DFT results

formula & space group & case & method & remark & result & experiment \\
\hline
SrCuO2 & Cmcm & +1.12% shear strain between [001] and [100] & PBEsol+DMFT & - & maximum long-time d-shell magnetic moment in the paramagnetic phase 0.797 μB; largest unscreened (instantaneous) d-shell local moment 0.923 μB & - \\
LaRhSn$_{2}$ & Cmcm & isolated Cu solute atom & r²SCAN & it replaces Rh; with a chemical potential of -1.02 eV for the replaced atom & ΔH$_{sol}$ (elemental solute reference) -0.15 eV & - \\
TiAl(101) contact to hexagonal GaN(11$\bar{2}$0) & - & - & r²SCAN+rVV10 with HSE06 band edges & this method failed a lab check: a barrier's change between two metals on one substrate & n-type Schottky barrier 1.07 eV; p-type Schottky barrier 2.13 eV & - \\
Mg$_{4}$Ir$_{7}$As$_{6}$ & Im$\bar{3}$m & - & r²SCAN & - & average QTAIM charge of Mg 1.68 e; average QTAIM charge of Ir -0.76 e; average QTAIM charge of As -0.23 e & - \\
hexagonal MnNiGe & P63/mmc & - & r²SCAN & - & plasma frequency ω$_{p}$ 3.35 eV; root-mean-square Fermi velocity 4.31 ×10⁵ m/s; ρ$_{0}$ × λ 20.1 ×10⁻¹⁶ Ω m²; lowest plasma frequency ω$_{p}$ 2.84 eV; maximum Drude plasma frequency 4.19 eV; resistivity × MFP along the best axis 13.7 ×10⁻¹⁶ Ω m² & - \\
Ga6As3P2Sb & Cm & +3% uniaxial strain along [001] & LC-ωPBE & - & computed direct band gap 5.075 eV; optical transition energy (median) 8.484 eV & - \\
argyrodite-type Ag$_{7}$AsS$_{6}$ & - & - & vdW-DF3-opt2 & - & E$_{form}$ -0.1 eV/atom & formation enthalpy = -201.9 kJ/mol (powder, 298 K, EMF with solid electrolyte) \\
NaMgAsO$_{4}$ & I$\bar{4}$ & - & r²SCAN & - & ΔE$_{hull}$ 45 meV/atom; energy of cohesion 4.51 eV/atom; ρ$_{calc}$ 2.92 g/cm³ & - \\